Simulation summary

We ran optB86b-vdW on SrHF (strontium hydride fluoride) (space group P4_2/mmc) and found that its atomic volume is 16.3 A^3/atom. We ran r2SCAN+U on CuMnFeO4 (space group Imma) and found that its largest atomic magnetic moment is 3.95 Bohr magnetons, its μ_0M_s is 0.32 T, its abs(P(E_F)) is 100 % and its energy gain of the FM state over the most stable alternative spin configuration is -40 meV per magnetic atom. When Ba8Zr3O14 (space group P2/c) (temperature: 300) is calculated with Boltzmann equation in r2SCAN, the average phonon broadening relative to mode frequency at 300 K from the BTE with the r2SCAN functional is 7.5 % and the ratio of coherence conductivity κ_c to total lattice thermal conductivity κ_L at 300 K (BTE with the r2SCAN functional) is 44 %. We ran HSE06@PBE on rock-salt NaF (space group Fm-3m) (at 3 GPa) and found that its calculated smallest valence-to-conduction band gap at the same k-point is 8.841 eV. As measured, NaF (Fm-3m) at ambient pressure has a band gap of 11.5 eV. When NaFeF3 (sodium iron trifluoride) (space group R-3) is calculated with HSE06, the calculated E_g^dir is 3.86 eV. We ran PBE on ordered Hg0.5Zn0.5S (space group P3m1) and found that its harmonic mean of the directional hole effective masses is 0.190 m₀, its G_H is 21.53 GPa, its VRH-averaged elastic modulus E is 57.39 GPa, its C11 is 81.57 GPa and its C12 is 42.83 GPa. We ran r2SCAN+rVV10 on BiCr3S6 (space group C2/m) and found that its magnetization M is 0.90 μB/atom. We ran r²SCAN on ScRhSi(101) surface (space group Pnma) and found that its surface formation energy is 1.65 J/m². We ran r2SCAN+rVV10 on Cs5Co2Fe2O9 (space group P1) (remark: the magnetic order is undecided) and found that its magnetization M is 0.06 μB/atom. We ran r²SCAN on RbCaI3 (space group Cmcm) and found that its magnetization M is 0.00 μB/atom. When TlAgSe (space group P4/nmm) is calculated with HSE06, the calculated E_g^dir is 1.31 eV. When AuCuAl4 (space group I422) (+1% uniaxial strain along [001]) is calculated with PBEsol, the lattice parameter a is 6.139 Å, the lattice parameter c is 5.117 Å, the density is 6.345 g/cc, the mean nearest-neighbour distance is 2.623 Å, the smallest first-neighbour distance of aluminum is 2.655 Å and the largest Al–ligand distance in the first coordination shell is 2.666 Å. We ran r²SCAN on CeRuPN (space group P4/nmm) and found that its calculated band gap E_g is 0.00 eV. We ran r²SCAN on BaAlSi (space group P-6m2) and found that its calculated band gap E_g is 0.00 eV. We ran r2SCAN+rVV10, harmonic on ordered Rb0.5K0.5IO3 (space group R3) and found that its r2SCAN wavenumber of the lowest Γ-point optical phonon (negative when imaginary) is 69 1/cm, its highest Γ-point phonon frequency without LO-TO splitting (r2SCAN) is 799 1/cm, its lowest r2SCAN phonon frequency at zone-boundary points q = G/2 (negative if imaginary) is 30 1/cm, its largest-magnitude imaginary frequency in the r2SCAN phonon spectrum (shown as negative, 0 if none) is 0 1/cm, its highest frequency in the r²SCAN phonon dispersion is 824 1/cm and its first moment of the normalized r2SCAN phonon density of states is 288 1/cm. We ran r²SCAN on SrSc4TiRu4 (space group P4/nmm) and found that its density is 5.44 g/cc, its cohesion energy is 5.29 eV/atom and its total density of states (TDOS) at E_F is 0.49 per eV per atom. We ran PBEsol on BaCdO2 (space group P4/mmm) (remark: doubtful: the cell and its end members may not have kept one structure) and found that its mixing energy relative to CdO and BaO in the Fm-3m structure is 174.7 meV/atom. We ran PBEsol on rock-salt lanthanum antimonide (space group Fm-3m) (remark: doubtful) and found that its electron-phonon coupling strength λ is 0.080 and its electronic MFP λ_e (T = 300 K) is 27.42 nm. When AlBP2 (space group R3m) (-0.8% uniaxial strain along [0001]) is calculated with PBEsol, the lattice parameter a is 3.510 Å, the lattice parameter c is 17.70 Å, the density is 2.631 g/cc, the mean nearest-neighbour distance is 2.071 Å, the smallest first-neighbour distance of boron is 1.957 Å and the largest B–ligand distance in the first coordination shell is 2.112 Å. We ran LDA (VWN) on YInAl2O6 (space group R3) (remark: doubtful: it includes the strain energy of another functional's geometry) and found that its mixing energy relative to InAlO3 and YAlO3 in the R32 structure is -8.660 meV/atom. We ran r²SCAN on Y2MgZrSb2 (space group P-4m2) and found that its magnetization M is 0.00 μB/atom. We ran HSE06 on hexagonal lanthanum chloride (space group P6_3/m) and found that its calculated E_g^dir is 5.78 eV. As measured, LaCl3 (P63/m) has an optical gap of 6.53 eV (10 K, luminescence excitation spectrum). We ran PBEsol on lime (calcium oxide) (ε_[001] = -1.5%, uniaxial) and found that its lowest ω_opt(Γ) (< 0 if imaginary) is 263.0 1/cm. We ran r2SCAN+rVV10 on Cs2Pd6Tl3Pb7 (space group Pm) and found that its magnetization M is 0.00 μB/atom.